{"formula": "EuPd3B", "sg": "Pm-3m", "xc": "HSE06", "volume [Å³ per atom]": 16.4, "experimental value": "volume 14.78 Å³/atom (diffraction)"}
{"formula": "K3TlAc2O6", "sg": "C2/m", "xc": "r²SCAN", "volume [Å³ per atom]": 18.7}
{"formula": "CsCrTe2", "sg": "R3m", "case": "+0.5% biaxial strain parallel to (0001)", "xc": "PBEsol", "volume [Å³ per atom]": 31.3}
{"formula": "CsBiGeS4", "sg": "P21/c", "xc": "revPBE", "volume [Å³ per atom]": 34.1, "experimental value": "volume 28.72 Å³/atom (153 K, diffraction)"}
{"formula": "Na4SSe", "sg": "P4/mmm", "xc": "mBEEF", "volume [Å³ per atom]": 24.2}
{"formula": "Hf8Zn", "sg": "I4/mmm", "case": "under 1 GPa", "xc": "r²SCAN", "volume [Å³ per atom]": 21.1}
{"formula": "Zr4SiN5", "sg": "R-3m", "xc": "PBEsol", "volume [Å³ per atom]": 11.0}
{"formula": "NiTi4S8", "sg": "R-3m", "xc": "r²SCAN", "volume [Å³ per atom]": 18.4}